BaP (P-62m) by r2SCAN (remark: signs depend on the cell's orientation) → second-order NLO tensor element d11 -0.71 pm/V
FePZr2 (P2_1/m) by r2SCAN → Zr 4d projected DOS at the Fermi level (states/eV per Zr atom) 0.59, Fe 3d projected DOS at the Fermi level (states/eV per Fe atom) 0.61, P 3p projected DOS at the Fermi level (states/eV per P atom) 0.084
AlCr4Nb (F-43m) by r2SCAN → free-carrier plasma energy without interband screening 3.86 eV, energy of the lowest plasmon mode 20.35 eV, localized surface plasmon resonance quality factor −ε1/ε2 at 633 nm 0.15, total solar absorptance of an opaque surface 35 %, luminous transmittance T_lum for a 10 nm thin film 11 %, mean imaginary dielectric constant ε₂ due to interband transitions at wavelengths of 800 to 2500 nm 53
beta-O4Sr2V by r2SCAN+U → cell volume per atom 14.7 Å³ per atom [experiment: O4Sr2V (I4/mmm): volume = 13.22 Å³/atom (diffraction)]
H3In2O9P3 (P6_3/m) by r2SCAN → phonon cutoff frequency 2515 cm^-1, mean phonon frequency 639 cm^-1, ΘD from the first moment of the phonon DOS 1225 K, largest phonon band gap 1244 cm^-1, E_ZPE 118.8 meV per atom, cv at 298 K 0.532 J/(g K)
FO2Rb5 (Cmcm) by r2SCAN+rVV10 → energy above hull (E_hull) 82 meV per atom, cohesive energy per atom 2.83 eV/atom, mass per unit volume 3.19 g/cm³
MoTi (Imma) by r2SCAN → real part of the dielectric function at 633 nm 2.8, imaginary relative permittivity (2nk) at 633 nm 29
NiAg3 (I4/mmm) by r2SCAN → mass per unit volume 10.25 g/cm³, average nearest-neighbor distance 2.789 angstrom, lattice parameter along the a axis 3.982 angstrom, unit-cell edge length c 7.814 angstrom, avg. NN distance at the Ag site (12 neighbors) 2.798 angstrom
Ag2BaNb2O7 (Imm2) by r2SCAN → Vzz at the Ag nucleus 15.6 ×10²¹ V/m², Ag-site field-gradient asymmetry parameter 0.12, Vzz at the Ba nucleus -0.33 ×10²¹ V/m², Ba-site field-gradient asymmetry parameter 0.25, Ba quadrupolar coupling constant CQ (absolute value) 1.91 MHz, highest NQR transition frequency for Ba 0.963 MHz
CaMg6Y (Amm2) by r2SCAN → Y 4d orbital occupancy per atom 2.9, barycentre of the filled part of the Y 4d band referenced to the Fermi energy -1.13 eV
C4H9NO4S (Pc) by r2SCAN+SOC → r2SCAN-calculated gap including spin-orbit effects 4.39 eV
ScTa4Fe5 (P4/mmm) by r2SCAN → volume dependence of the magnetic moment, ∂ln m/∂ln V 2.26, bulk modulus of elasticity 173 GPa
As3La4N2Sr2 (I4/mmm) by r2SCAN+rVV10 → ε″ (interband, 3 eV) 9.9, ε″ (interband, 5 eV) 8.3
Ge3Ir2 (R-3c) by r2SCAN → heat of formation -0.24 eV/atom
RhY4Zn3 (P4/mmm) by r2SCAN → shear modulus of elasticity 36.5 GPa, elastic modulus 94.1 GPa, Poisson's ratio (μ) 0.29, mass per unit volume 6.20 g/cm³, bulk modulus of elasticity 74.6 GPa, universal elastic anisotropy (AU) 0.22
AgGdMg3Pd2Y2 (Amm2) by r2SCAN → ⟨q_Bader⟩(Gd) 1.34 e, ⟨q_Bader⟩(Y) 1.56 e, ⟨q_Bader⟩(Mg) 1.28 e, ⟨q_Bader⟩(Pd) -2.68 e, ⟨q_Bader⟩(Ag) -2.95 e
Al2SbAs (P-4m2) by r2SCAN+rVV10 and r2SCAN → wavenumber of the most intense Raman band 367 cm^-1, percentage of the total Raman spectral area in the strongest line 42, Raman scattering efficiency S of the strongest mode 1100 ×10⁻⁹ per cm per sr, Raman scattering efficiency dS/dΩ summed over all modes 2500 ×10⁻⁹ per cm per sr, directionally averaged high-frequency permittivity 9.36
amorphous As30Sb24Te26Se20 by r2SCAN+rVV10 (remark: a learned potential made the glass) → dens. 5.35 g/cm³
AsCuIn2Te2 (I-4m2), (001) surface by r2SCAN+rVV10 → surface electron affinity (semilocal DFT) 4.62 eV, surface semilocal ionization energy 4.74 eV
BaZnAl (Cmcm) by r2SCAN+rVV10 → DOS at the Fermi level 0.50 per eV per atom
cubic Li2S (110) grown on hexagonal GaN (11-20) by r2SCAN+rVV10 with HSE06 band edges → VBM of the film relative to the substrate -0.440 eV, CBM of the film relative to the substrate 0.685 eV
Cu3SeTaTe3 (R3m), temperature: 300 by derived from AMSET without the carriers' screening of phonons (r2SCAN's bands fitted to HSE06's, with spin-orbit coupling), and from the phonons' Boltzmann equation (r2SCAN) → ZT_max (n-type, T = 600 K, κph scaled from 300 K) 0.7
Be2Cl8RbSc (R-3) by r2SCAN+rVV10 → ⟨q_Bader⟩(Rb) 0.89 e, ⟨q_Bader⟩(Be) 1.72 e, ⟨q_Bader⟩(Sc) 2.04 e, ⟨q_Bader⟩(Cl) -0.80 e
C6H11Cl13N2Zn6 (C2) by r2SCAN+rVV10 → cell volume per atom 16.7 Å³ per atom [experiment: volume = 17.30 Å³/atom (120 K, diffraction)]